{"formula": "Ba2Cu6P3", "sg": "P-62m, No. 189", "xc": "r²SCAN", "E_above_hull [meV/atom]": 28, "cohesive energy per atom [eV per atom]": 3.94, "DOS at EF [per eV per atom]": 0.13, "bare electronic specific heat coefficient γ [mJ/(mol K²)]": 3.5, "density [g/cm³]": 5.65}
{"formula": "NbPd2", "sg": "Immm, No. 71", "xc": "r²SCAN", "constant-volume heat capacity (Cv, 50 K) [J/(mol K)]": 21.6, "constant-volume heat capacity (Cv, 100 K) [J/(mol K)]": 50.7, "constant-volume heat capacity (Cv, 200 K) [J/(mol K)]": 67.5, "constant-volume heat capacity (Cv, 298 K) [J/(mol K)]": 71.4, "constant-volume heat capacity (Cv, 600 K) [J/(mol K)]": 74.1, "constant-volume heat capacity (Cv, 1000 K) [J/(mol K)]": 74.4}
{"formula": "La2Ni2Al", "sg": "P4/mbm, No. 127", "xc": "r²SCAN", "E_above_hull [meV/atom]": 73, "cohesive energy per atom [eV per atom]": 4.50, "DOS at EF [per eV per atom]": 0.70, "bare electronic specific heat coefficient γ [mJ/(mol K²)]": 8.25, "density [g/cm³]": 6.58}
{"formula": "ZrMn12", "sg": "C2, No. 5", "xc": "r²SCAN", "E_above_hull [meV/atom]": 52, "cohesive energy per atom [eV per atom]": 3.41, "DOS at EF [per eV per atom]": 0.53, "bare electronic specific heat coefficient γ [mJ/(mol K²)]": 16.1, "density [g/cm³]": 6.41}
{"formula": "PdAuZn2", "sg": "Pmma, No. 51", "xc": "r²SCAN", "E_above_hull [meV/atom]": 12, "cohesive energy per atom [eV per atom]": 3.02, "DOS at EF [per eV per atom]": 0.25, "bare electronic specific heat coefficient γ [mJ/(mol K²)]": 2.40, "density [g/cm³]": 12.18, "formation energy per atom including spin-orbit coupling [eV per atom]": -0.405}
{"formula": "Hf3FeRh2", "sg": "P4/mmm", "xc": "PBEsol+DMFT", "electronic specific heat coefficient [mJ/(mol K²)]": 19.416}
{"formula": "Sc2YN3", "sg": "P21/m", "xc": "PET-OMAD-S (machine-learned potential)", "lowest zone-center optical phonon frequency (negative if imaginary) [cm⁻¹]": 145.2, "average linear thermal expansion coefficient at 300 K [10⁻⁶/K]": 8.682, "mode-averaged Grüneisen parameter at T = 300 K": 1.810, "heat capacity Cp at 300 K [J/(mol K)]": 119.40, "standard entropy at 298.15 K [J/(mol K)]": 105.90}
{"formula": "YCu3O3", "sg": "P2/c, No. 13", "xc": "PET-MAD, harmonic, on a structure that the potential relaxed and DFT didn't", "edge ratio ν_high/ν_low of the lowest-lying vibrational band gap predicted by an ML potential (1 for a gapless spectrum)": 1, "ZPE (MLIP) [meV/atom]": 53.6, "S_vib (298 K, MLIP) [J/(mol K)]": 191.1}
{"formula": "NbW2Mo8", "sg": "C2/m, No. 12", "xc": "r²SCAN", "E_above_hull [meV/atom]": 4, "cohesive energy per atom [eV per atom]": 6.17, "DOS at EF [per eV per atom]": 0.46, "bare electronic specific heat coefficient γ [mJ/(mol K²)]": 11.9, "density [g/cm³]": 11.68, "formation energy per atom including spin-orbit coupling [eV per atom]": -0.034}
{"formula": "wurtzite cadmium sulfide (CdS)", "sg": "P63mc, No. 186", "xc": "r2SCAN, harmonic", "first phonon band gap edge ratio from r2SCAN (upper/lower, 1 when there is no gap)": 1.58, "phonon zero-point energy computed with the r2SCAN functional [meV/atom]": 32.1, "r2SCAN phonon entropy Sph(298 K) [J/(mol K)]": 72.8, "experimental value": "standard entropy 71 J/(mol K) (wurtzite, 298 K)"}
{"formula": "FeGa6Ge2", "sg": "P-62m, No. 189", "xc": "PBEsol+DMFT", "electronic specific heat coefficient [mJ/(mol K²)]": 8.811}
{"formula": "Sc3FeSn", "sg": "Pm-3m", "xc": "PBEsol+DMFT", "electronic specific heat coefficient [mJ/(mol K²)]": 7.550}
{"formula": "TiTa2Si2", "sg": "P4/mbm, No. 127", "xc": "r²SCAN", "E_above_hull [meV/atom]": 5, "cohesive energy per atom [eV per atom]": 6.71, "DOS at EF [per eV per atom]": 0.23, "bare electronic specific heat coefficient γ [mJ/(mol K²)]": 2.75, "density [g/cm³]": 10.09, "formation energy per atom including spin-orbit coupling [eV per atom]": -0.725}
{"formula": "NiPtZn", "sg": "C2/m, No. 12", "xc": "r²SCAN", "E_above_hull [meV/atom]": 63, "cohesive energy per atom [eV per atom]": 4.29, "DOS at EF [per eV per atom]": 0.52, "bare electronic specific heat coefficient γ [mJ/(mol K²)]": 3.66, "density [g/cm³]": 13.55, "formation energy per atom including spin-orbit coupling [eV per atom]": -0.344}
{"formula": "NiSi (nickel monosilicide)", "sg": "Pmmn, No. 59", "case": "shear strain of +5.4% between the [010] and [100] directions", "xc": "PBEsol+DMFT", "electronic specific heat coefficient [mJ/(mol K²)]": 1.428, "experimental value": "unstrained NiSi (Pnma): Sommerfeld coefficient 1.73 mJ/(mol K²)"}
{"formula": "SnV4O12", "sg": "C2", "xc": "r²SCAN", "constant-volume heat capacity (Cv, 50 K) [J/(mol K)]": 61, "constant-volume heat capacity (Cv, 100 K) [J/(mol K)]": 139, "constant-volume heat capacity (Cv, 200 K) [J/(mol K)]": 243, "constant-volume heat capacity (Cv, 298 K) [J/(mol K)]": 303, "constant-volume heat capacity (Cv, 600 K) [J/(mol K)]": 379, "constant-volume heat capacity (Cv, 1000 K) [J/(mol K)]": 406}